Calculated properties

compound & symmetry & case & theory & remark & result & observed \\
\hline
Fe$_2$Mo$_4$C & Fd$\bar{3}$m & - & r2SCAN + spin-orbit coupling & - & spin magnetisation 0.53 T & - \\
V$_2$HfO$_6$ & Cm & - & r2SCAN+U and HSE06 & - & highest polar longitudinal frequency 929 cm-1 & - \\
KSbO$_3$ (potassium metaantimonate) & R$\bar{3}$ & - & r2SCAN & - & vibrational free energy (50 K) 64 meV/atom; vibrational free energy (100 K) 63 meV/atom; vibrational free energy (200 K) 52 meV/atom; vibrational free energy (298 K) 34 meV/atom; vibrational free energy (600 K) -57 meV/atom; vibrational free energy (1000 K) -233 meV/atom & - \\
BaGa2Ge2O8 & P21/c & interstitial H, in the growth that favours it most & r2SCAN with HSE06 band edges & - & formation energy with Fermi level at valence band top (charge +1) -2.42 eV; formation energy with Fermi level at valence band top (charge -1) 6.14 eV & - \\
Y4ZrIr5 & P4/mmm & - & r2SCAN & - & states at the Fermi level 0.37 per eV per atom & - \\
R3m NiS(11$\bar{2}$0)/R$\bar{3}$m CuAlO$_2$(01$\bar{1}$2) interface & - & - & r2SCAN+rVV10 & - & shortest distance across 2.27 Å; interface dipole 0.555 eV & - \\
Hf2ON2 & P1 & - & r2SCAN shifted to the HSE06 gap & - & refractive index at 589 nm (at 47° from c) 2.55; refractive index at 589 nm (at 27° from a) 2.56; refractive index at 589 nm (nearly perpendicular to the ac plane) 2.58 & - \\
BaCl$_2$·H$_2$O & Pnma & H vacancy (V$_\text{H}$), 4c site (0.08, 0.25, 0.66) & r2SCAN with HSE06 band edges & - & zero phonon line (electron capture at charge 0) 4.74 eV; relaxation energy (electron capture at charge 0) 1.78 eV; mean phonon energy (electron capture at charge 0) 63 meV; classical barrier to nonradiative capture (electron capture at charge 0) 1.23 eV; emission peak if radiative (electron capture at charge 0) 2.96 eV; emission width at 300 K (electron capture at charge 0) 0.86 eV & - \\
InSb$_2$Se & C2/m & hole carriers & r2SCAN + spin-orbit coupling & The undoped crystal's own electrons and holes change the coefficient by 10 μV/K or more up to 10¹⁹ per cm³ at 300 K, up to 10²⁰ at 600 K and up to 10²⁰ at 900 K, and the second set's often at heavier doping and lower temperature too. Those values hang on the overlap, and on giving electrons and holes the same relaxation time. r2SCAN can close a real gap. HSE06 gives these bands a gap of 0.17 eV & Seebeck coefficient at 900 K (doping 1e+19 per cm³) 29 μV/K; Seebeck coefficient at 900 K (doping 1e+20 per cm³) 102 μV/K; Seebeck coefficient at 900 K (doping 1e+21 per cm³) 50 μV/K & - \\
Al$_4$NAs$_2$Sb & I$\bar{4}$ & - & SevenNet-l3i5+D3(BJ) (machine-learned potential) & - & bulk modulus 97 GPa & - \\
cinnabar (mercuric sulfide) & - & - & r2SCAN & - & electron-phonon coupling λ with 0.05 holes per atom in r2SCAN 0.185; logarithmic mean energy of the phonons that couple with 0.05 holes per atom in r2SCAN 7.7 meV; superconducting temperature by anisotropic theory with 0.05 holes per atom in r2SCAN 0.0 K; superconducting temperature with 0.05 holes per atom in r2SCAN 0.0 K & - \\
ZnP & P$\bar{1}$ & - & r2SCAN & - & mean Bader basin volume (Zn) 14.3 Å³; mean Bader basin volume (P) 22.2 Å³ & - \\
UCrLi$_2$S$_4$ & P2/m & - & r2SCAN & - & states at Fermi level with spin-orbit coupling 0.09 per eV per atom & - \\
SrLa2Mn2O7 & I4mm & - & r2SCAN+U & - & electrons per atom (filled shells, O 2p) 5.0; band centre from the Fermi level (filled shells, O 2p) -4.36 eV & - \\
P$\bar{4}$m2 Ga$_2$AsP(001) [zincblende (100)]/Cmc2$_1$ K$_2$Se$_3$(010) interface & - & - & r2SCAN+rVV10 & - & work of separation 0.67 J/m²; shortest distance across 2.29 Å; interface dipole -0.16 eV & - \\
Pt4V2O9 & C2/c & - & r2SCAN+U & - & shear modulus 40 GPa; Young's modulus 107 GPa & - \\
a-Si$_{0.65}$Al$_{0.35}$O$_{1.282}$N$_{0.362}$ & - & - & r2SCAN+rVV10 & a learned potential made the glass; this method failed its lab check; its conductivities tend to be low & Allen-Feldman thermal conductivity (100 K) 0.473 W/(m K); Allen-Feldman thermal conductivity (150 K) 0.712 W/(m K); Allen-Feldman thermal conductivity (200 K) 0.888 W/(m K); Allen-Feldman thermal conductivity (250 K) 1.02 W/(m K); Allen-Feldman thermal conductivity (400 K) 1.24 W/(m K); Allen-Feldman thermal conductivity (500 K) 1.32 W/(m K) & - \\
GaPtRhTi & I$\bar{4}$m2 & - & r2SCAN & - & wavelength (dip in reflectance) 720 nm; reflectance (dip in reflectance) 48 % & - \\
Ga$_2$SrAs$_2$O$_7$ & Pnma & - & HSE06 & - & theoretical least direct gap 4.55 eV; theoretical band gap with spin-orbit coupling 4.44 eV & - \\
Zn$_x$Mn$_{1-x}$S (x = 0.5) & F$\bar{4}$3m & disordered solid solution & r2SCAN & - & mean sizes of spin moments in atomic spheres (Mn) 4.13 μB & - \\
Fm$\bar{3}$m ScSb(100)/P$\bar{3}$m1 Er$_2$O$_2$Se(01$\bar{1}$1) interface & - & - & r2SCAN+rVV10 & this method failed a lab check: work of separation & work of separation 0.65 J/m² & - \\
BeRb$_2$SiO$_4$ & Fddd & - & r2SCAN shifted to the HSE06 gap & - & refractive index at long wavelengths 1.56; electronic permittivity 2.45; refractive index at 589 nm 1.58; birefringence at long wavelengths 0.019; birefringence at 589 nm 0.020; Abbe number 72 & - \\
rock salt magnesia & - & Ti substituting for Mg paired with Ga substituting for Mg (Ti$_\text{Mg}$–Ga$_\text{Mg}$) & r2SCAN & - & metastable transition level above valence band (+1/0) 4.61 eV; metastable transition level above valence band (0/-1) 4.89 eV & - \\
36H-silicon carbide & - & - & r2SCAN & - & theoretical band gap 2.2 eV & SiC (6-layer polytype, P63mc): band gap = 3.02 eV (optical) \\